Within r2SCAN, IrTi₆S₂ [P6̄2m, hexagonal] is found to have a DOS near E_F (about ±0.2 eV) of 0.530 states/eV per atom. Pt₄Rh₄Ru (100) [I4/mmm, tetragonal] (12.2-Å-thick slab) was studied in PBEsol, where its DOS near E_F (about ±0.2 eV) equals 1.528 states/eV per atom. Within LDA, SnIrCa [P4/nmm, tetragonal] (+3% biaxial strain parallel to (001), zero out-of-plane strain) is found to have a DOS near E_F (about ±0.2 eV) of 0.567 states/eV per atom. Ni₂TiSi₆ [P3̄m1, trigonal] (-3% biaxial strain parallel to (0001), zero out-of-plane strain) was studied in PBEsol, where its DOS near E_F (about ±0.2 eV) equals 0.357 states/eV per atom, its strain-induced change in total energy equals 31.71 meV atom⁻¹ and its average of the two in-plane principal stresses (tension taken as positive) equals -12.61 GPa. Within r2SCAN, Pt₅Co (010) [Cmmm, orthorhombic] (17.4-Å-thick slab) is found to have a DOS near E_F (about ±0.2 eV) of 0.981 states/eV per atom, a degree of spin polarisation around E_F of -7.79 % and a maximum local spin moment of 2.357 μB. Within HSE06, Pd₃Ca₂Si [R3̄m, rhombohedral] is found to have a DOS near E_F (about ±0.2 eV) of 0.187 states/eV per atom. SnInAg [Amm2, orthorhombic] was studied in r2SCAN+SOC, where its DOS near E_F (about ±0.2 eV) equals 0.371 states/eV per atom and its average electron speed at the Fermi level equals 10.31 10⁵ m/s. Within PBEsol+SOC, Ti3Mn2Fe [P4/mmm] (-3% biaxial strain in the (001) plane) is found to have a DOS near E_F (about ±0.2 eV) of 0.854 states/eV per atom and a maximum local spin moment of 0.027 μB. Within LDA, a film, in (110) orientation, of MgCa₄Sr (~8 Å thick, indexed on the ordered crystal's axes) is found to have a DOS near E_F (about ±0.2 eV) of 1.319 states/eV per atom. Within HSE06, Sr2HfNbSe6 [P4/mmm] (remark: doubtful: the k-mesh, or the interpolation on it, may be too coarse) is found to have a DOS near E_F (about ±0.2 eV) of 0.147 states/eV per atom. Within PBEsol, Sn₃Si₆C [Imm2, orthorhombic] is found to have a DOS near E_F (about ±0.2 eV) of 0.134 states/eV per atom. CoCu₂Ba₂O₂S₂ [I4/mmm, tetragonal] (P = 6 GPa) was studied in PBEsol, where its DOS near E_F (about ±0.2 eV) equals 0.334 states/eV per atom, its degree of spin polarisation around E_F equals -55.42 % and its maximum local spin moment equals 1.598 μB. In the lab, CoCu2Ba2O2S2 (I4/mmm) at ambient pressure shows an ordered moment of 4.45 μB (for Co, powder neutron diffraction). iron platinum (FePt) [P4/nmm, tetragonal] was studied in TM, where its DOS near E_F (about ±0.2 eV) equals 0.709 states/eV per atom, its average electron speed at the Fermi level equals 4.084 10⁵ m/s, its degree of spin polarisation around E_F equals -43.60 % and its maximum local spin moment equals 2.883 μB. Measurements on FePt (CuAuI type, P4/mmm) find an ordered moment of 2.8 μB (for Fe, 300 K, ordered, moment parallel to c, neutron diffraction). Zr₃S₂Te₄ [P3m1, trigonal] was studied in vdW-DF3-opt2, where its DOS near E_F (about ±0.2 eV) equals 0.273 states/eV per atom. Mo₂TiCN₂ [P3m1, trigonal] was studied in AM05, where its DOS near E_F (about ±0.2 eV) equals 0.415 states/eV per atom and its maximum local spin moment equals 0.000 μB. Within OFR2, Cr2Co [Fd-3m] (on the lattice of Cr2Ru) is found to have a DOS near E_F (about ±0.2 eV) of 0.988 states/eV per atom, a degree of spin polarisation around E_F of 2.40 % and a maximum local spin moment of 0.959 μB. tin(IV) selenide (SnSe₂) [R3m, rhombohedral] (P = 0.5 GPa) was studied in TM, where its DOS near E_F (about ±0.2 eV) equals 0.302 states/eV per atom and its average electron speed at the Fermi level equals 4.980 10⁵ m/s. Cr₄N (010) [Fdd2, orthorhombic] (9.2-Å-thick slab) was studied in HSE06, where its DOS near E_F (about ±0.2 eV) equals 0.431 states/eV per atom. Ir5Sn2 [P4/mmm] was studied in r2SCAN, where its DOS near E_F (about ±0.2 eV) equals 0.966 states/eV per atom, its Voigt–Reuss–Hill shear modulus equals 69.00 GPa, its E_VRH equals 186.5 GPa, its stiffness matrix element C11 equals 290.8 GPa, its stiffness matrix element C12 equals 164.1 GPa and its stiffness matrix element C13 equals 187.9 GPa. Within SCAN, AlZn₂Y₃Mg₃ [P6̄2m, hexagonal] is found to have a DOS near E_F (about ±0.2 eV) of 0.572 states/eV per atom. Within mBEEF, Al₄Cu₃La₂Ge [P4̄m2, tetragonal] is found to have a DOS near E_F (about ±0.2 eV) of 0.393 states/eV per atom. AlNiIrNb [P4₂/mmc, tetragonal] was studied in LDA, where its DOS near E_F (about ±0.2 eV) equals 0.676 states/eV per atom. ZrTaW2Ge2 [P4mm] was studied in HSE06, where its DOS near E_F (about ±0.2 eV) equals 0.492 states/eV per atom. AlNi₂Mo [P4/mmm, tetragonal] was studied in HSE06, where its DOS near E_F (about ±0.2 eV) equals 0.515 states/eV per atom, its Voigt–Reuss–Hill shear modulus equals 101.7 GPa, its E_VRH equals 263.9 GPa, its stiffness matrix element C11 equals 355.1 GPa, its stiffness matrix element C12 equals 132.1 GPa and its stiffness matrix element C13 equals 174.6 GPa.